Computed values

We ran r2SCAN on rhombohedral BiScS3 [R3c] and found that its G is 26.3 GPa, its Young's modulus E is 69.3 GPa, its negative ratio of transverse to axial strain is 0.32, its density ρ is 4.84 g/cc, its B is 62.4 GPa and its Ranganathan–Ostoja-Starzewski anisotropy index is 0.16. When the (001) face of tetragonal Nd5Ir2Pb [I4/mcm] is calculated with r2SCAN, the work function Φ is 3.77 eV. When Pm_Cu in tetragonal CuZn2AlSe4 [I-42m] (at the allowed chemical potentials that minimize its formation energy) is calculated with r2SCAN with HSE06 band edges, the defect formation energy of the +2 charge state for EF at the valence band edge is 0.81 eV, the defect formation energy of the +1 charge state for EF at the valence band edge is 2.52 eV, the defect formation energy of the 0 charge state for EF at the valence band edge is 4.43 eV, the defect formation energy of the -1 charge state for EF at the valence band edge is 7.22 eV and the defect formation energy of the -2 charge state for EF at the valence band edge is 9.52 eV. When orthorhombic NiAg5 [Cmmm] is calculated with r2SCAN, the a is 4.054 angstrom, the b-axis lattice constant is 11.94 angstrom, the c is 3.992 angstrom, the density ρ is 10.28 g/cc, the average distance from each atom to its closest neighbor is 2.776 angstrom and the shortest Ag–X distance (X in the first shell) is 2.771 angstrom. When tetragonal RbTl2I3 [I4/mmm] is calculated with r2SCAN+rVV10, the centroid of the occupied I 5p PDOS (E_VBM = 0) is -1.43 eV. We ran r2SCAN on Pr3Sn5 [Cmcm] (remark: 4f moments left out) and found that its net magnetic moment μ is 0.00 μB/atom. When rhombohedral CB4Cl6O [R3m] (under 0.5 GPa pressure) is calculated with B1WC, the theoretical band gap Eg is 5.34 eV. When rhombohedral SrCuGe2 [R-3m] is calculated with r2SCAN, the electronic density of states near the Fermi level (within about 0.2 eV) is 0.280 states/eV per atom, the ⟨vF⟩ is 7.587 10⁵ m/s, the Drude ħω_p (rms average over x, y and z) is 4.568 eV, the ωp (basal plane) is 4.885 eV, the c-axis Drude plasma frequency is 3.858 eV and the (ρλ)_avg over directions is 19.18 10⁻¹⁶ Ω m². When cubic Rh(111) on tetragonal CuAl2(110) is calculated with r2SCAN+rVV10, the interface separation energy is 4.73 J/m², the shortest nearest-neighbor distance across the interface is 2.31 angstrom and the contact potential difference Φ(Rh) − Φ(CuAl2) is 0.716 eV. We ran r2SCAN+rVV10 on the (0001) face of trigonal Bi3Se2S [P-3m1] and found that its surface energy per unit area is 0.15 J/m². When TiSi2 (Fddd) is measured, the formation enthalpy is -42.9 kcal/mol (298 K). When C54 TiSi2 [Fddd] is calculated with optB88-vdW, the ΔHf is -0.45 eV/atom. When monoclinic Ti2PdIrSiGe [P2_1] (2:2 superlattice) is calculated with r2SCAN, the electronic density of states near the Fermi level (within about 0.4 eV) is 0.563 states/eV per atom. When monoclinic IrVO4 [P2_1/c] is calculated with HSE06, the ΔHf is -1.67 eV/atom. When a 2D sheet of orthorhombic ZnSbI [Cmcm] (2-layer-thick film) is calculated with PET-OMAD-S+D3(BJ) (machine-learned potential), the cleaving energy is 0.39 J/m². When Na4Si23 [Pm-3n] is calculated with r2SCAN, the imaginary part of the interband dielectric function at 3 eV is 12 and the imaginary part of the interband dielectric function at 5 eV is 16. We ran PBEsol on cubic Cs2RbPF6 [Fm-3m] and found that its orientationally averaged effective hole mass (harmonic average) is 1.593 m₀, its polycrystalline shear modulus in the Voigt-Reuss-Hill approximation is 11.77 GPa, its E_Hill is 31.68 GPa, its second-order elastic constant C11 is 65.81 GPa and its second-order elastic constant C12 is 18.52 GPa. We ran r2SCAN on melt-quenched amorphous In0.45Al0.28Ga0.27O1.5 (remark: a learned potential made the glass) and found that its DC dielectric constant is 11.875. We ran r2SCAN+rVV10 on tetragonal CsTlTe2Se4 [I-42m] and found that its density of states at the Fermi level with spin-orbit coupling is 0.22 per eV per atom. When AlB2-type scandium diboride is calculated with r2SCAN, the optical absorption per unit volume of a small spherical particle in water between 400 and 700 nm is 13 μm²/μm³ and the optical absorption per unit volume of a small spherical particle in water between 700 and 1350 nm is 15 μm²/μm³. We ran SevenNet-l3i5 (machine-learned potential) on tetragonal HfGeS4 [I4_1/a] and found that its min. optical phonon freq. at Γ (imag. as negative) is 71.47 cm⁻¹. When hexagonal RhPd2Pt [P6_3/mmc] is calculated with r2SCAN, the net magnetic moment μ is 0.00 μB/atom. We ran r2SCAN on tetragonal CaY3Mg2 [P4/mmm] (remark: metallic, and in good metals electrons carry most of the heat) and found that its Debye temperature is 267 K and its theoretical minimum κL is 0.54 W/mK. Experimentally, Ag2GeS3 (Cmc21) has a smallest direct gap of 2.13 eV (powder, UV-vis diffuse reflectance). When orthorhombic Ag2GeS3 [Cmc2_1] is calculated with MGGAC, the theoretical direct gap Eg,dir is 1.588 eV. We ran r2SCAN on orthorhombic LiLaPaN3 [Cmcm] and found that its energy above the convex hull is 38 meV/atom, its cohesive energy is 5.92 eV/atom, its density ρ is 8.06 g/cc and its formation energy E_f calculated with spin–orbit coupling (SOC) is -1.560 eV/atom.